First-principles data

We ran PBE0 on the point defect V_H^{0} (site 1 of 3) in LiH3NI (No. 4) (24-atom supercell) (remark: doubtful) and found that its calculated widest gap near the Fermi level is 3.348 eV.

We ran HSE06 on the point defect Fe_Pt in a sheet of PtS2 (platinum(IV) sulfide) (8.33% Fe doping) (remark: doubtful: the cells may be in different spin or electronic states, so their differences needn't come from the stated change) and found that its calculated widest gap near the Fermi level is 1.916 eV and its calculated gap between filled and empty levels is 1.916 eV.

When Sn2Ge2SSe7 (No. 1) is calculated with r2SCAN+D3(BJ), the calculated widest gap near the Fermi level is 0.356 eV and the calculated gap between filled and empty levels is 0.356 eV.

When a 2D form of WTe2 (tungsten telluride) is calculated with HISS+SOC, the calculated widest gap near the Fermi level is 1.111 eV and the calculated gap between filled and empty levels is 1.111 eV.

We ran r2SCAN on altaite (lead(II) telluride) and found that its calculated widest gap near the Fermi level is 1.090 eV and its calculated gap between filled and empty levels is 1.090 eV. Experiment gives PbTe (Fm-3m) a band gap of 0.31 eV (direct).

We ran HSE06 on the point defect Sb_P in wurtzite boron phosphide (No. 186) (site fraction 1/36) and found that its calculated widest gap near the Fermi level is 1.629 eV and its calculated gap between filled and empty levels is 1.629 eV. When undoped BP (F-43m) is measured, the band gap is 2.1 eV.

When the point defect Br_Se in a sheet of CdPSe2S (site fraction 1/12) is calculated with N12, the calculated widest gap near the Fermi level is 0.997 eV and the calculated gap between filled and empty levels is 0.000 eV.

When the point defect N_i^{0} in ordered Ge0.5Si2.5N4 (No. 82) (28-atom supercell) is calculated with HSE06+SOC, the calculated widest gap near the Fermi level is 1.966 eV, the calculated gap between filled and empty levels is 1.966 eV, the net spin moment of the cell is 1 μB, the largest spin moment on one atom is 0.386 μB and the largest orbital moment on one atom, in size is 0.000 μB.